Calculated properties

PBEsol+DMFT predicts that Ti₈CoZn₃ (P4/mmm) (shear strain of +3% between the [110] and [001] directions) has an electronic heat capacity coefficient γ of 31.80 mJ/(mol K²).

PBEsol+DMFT gives L10 CoPt (P4/mmm) an electronic heat capacity coefficient γ of 36.30 mJ/(mol K²).

PBEsol+DMFT predicts that NbRh (P4/mmm) has an electronic heat capacity coefficient γ of 4.240 mJ/(mol K²).

PBEsol+DMFT gives TaRh₅ (Cmmm) an electronic heat capacity coefficient γ of 12.372 mJ/(mol K²).

PBEsol+DMFT gives VW (Cmmm) an electronic heat capacity coefficient γ of 5.332 mJ/(mol K²).

PBEsol+DMFT predicts that Ba2Nb3O8 (C2/m) (on the lattice of Ba2Ir3O8) has an electronic heat capacity coefficient γ of 18.04 mJ/(mol K²).

In the lab, Ni3In (P63/mmc) shows a Sommerfeld coefficient of 51.6 mJ/(mol K²) (with the phonons' share taken from Ni₃Sn, at a low temperature, from the heat capacity, on a sintered polycrystal). PBEsol+DMFT predicts that Ni3In (Pm-3m) (+5.4% shear strain between [110] and [001]) has an electronic heat capacity coefficient γ of 26.032 mJ/(mol K²).

PBEsol+DMFT predicts that the (112̄0) V₂CS surface (R3̄m) (thickness t = 4.6 Å) has an electronic heat capacity coefficient γ of 9.628 mJ/(mol K²).

PBEsol+DMFT gives TaRu₃Co₂Al₄ (Amm2) an electronic heat capacity coefficient γ of 11.41 mJ/(mol K²).

PBEsol+DMFT predicts that Hf₂Ir₂Co₂InGa (P4̄m2) ((001) plane strained biaxially by -2%) has an electronic heat capacity coefficient γ of 25.880 mJ/(mol K²).

PBEsol+DMFT predicts that Sc₂VZn (P4/mmm) (remark: not the ground state) has an electronic heat capacity coefficient γ of 30.268 mJ/(mol K²).

PBEsol+DMFT gives Ru₄Rh₃ (P6₃/m) an electronic heat capacity coefficient γ of 15.820 mJ/(mol K²).

PBEsol+DMFT predicts that Ni₇Sb (P6̄m2) has an electronic heat capacity coefficient γ of 72.824 mJ/(mol K²).

PBEsol+DMFT predicts that Pd₉NiAg₂ (P4/mmm) ((001) plane strained biaxially by -3%) has an electronic heat capacity coefficient γ of 36.86 mJ/(mol K²).

PBEsol+DMFT predicts that YTiIr₂Al (I4̄m2) has an electronic heat capacity coefficient γ of 9.125 mJ/(mol K²).

PBEsol+DMFT gives Cu₂Co₂PtNi (P4/mmm) an electronic heat capacity coefficient γ of 131.58 mJ/(mol K²).